| formula | symmetry | case | functional | result | experiment |
|---|---|---|---|---|---|
| Pd2Zn3In | P6/mmm | - | DFT-r2SCAN | hyperbolic spectral bandwidth Δ(ħω) 0.00 eV; average interband contribution to Im(ε) in the 800–2500 nm range 21 | - |
| ScNbO4 | F-43m | on the lattice of AlNbO4 | vdW-DF3-opt1 | calculated band gap Eg 4.94 eV | unstrained ScNbO4 (monoclinic wolframite-type, P2/c): band gap = 4.8 eV (powder, UV-vis diffuse reflectance) |
| La5YAu6 | Immm | - | DFT-r2SCAN | bare Drude plasma energy 4.26 eV; minimum Drude plasma frequency over polarization directions 4.10 eV; lowest plasmon frequency 11.82 eV; plasmonic quality factor −ε1/ε2 at 633 nm 0.30; percentage of solar radiation absorbed by an opaque slab 37 %; visible light transmittance of a 10 nm film 34 % | - |
| AuLiCu2 | P4/mmm | - | LAK | formation enthalpy -0.17 eV per atom | - |
| SrLaMgRuO6 | Pc | - | DFT-r2SCAN | Néel temperature 33 K; T_ord (mean field) 64 K; asymptotic Curie temperature -157 K; magnon band width 15 meV; maximum spin-wave velocity 9.5 km/s | - |
| Sc6Ni16Al7 | Fm-3m | - | DFT-r2SCAN | g(EF) 0.75 per eV per atom | - |
| BiTeO4 | C2 | - | DFT-r2SCAN | largest linear electro-optic coefficient 10.3 pm/V; maximum electro-optic figure of merit n³r 124 pm/V; maximum electro-optic figure of merit n³r/ε (ε along the field) 3.14 pm/V | - |
| ZnSiAs2 | Pna2_1 | - | DFT-HSE06 | calculated lowest direct bandgap 1.89 eV | ZnSiAs2 (I-42d): smallest direct gap = 2.13 eV (300 K, A transition, electroreflectance) |
| monoclinic Li2SnO3 | C2/c | - | DFT-r2SCAN | mean Bader basin volume V_Bader of Li 3.1 Å³; mean Bader basin volume V_Bader of Sn 9.7 Å³; mean Bader basin volume V_Bader of O 14.6 Å³ | - |
| BaVN3 | Cmcm | - | DFT-r2SCAN | product of resistivity and electron mean free path along the least favourable axis 421 ×10⁻¹⁶ Ω m² | - |
| wurtzite BeO | P6_3mc | - | MS0 | calculated band gap Eg 8.71 eV | band gap = 10.6 eV (wurtzite) |
| LiV2SbOF14 | Cc | - | r²SCAN+U+rVV10 | sliding energy barrier 1.32 meV Å⁻² | - |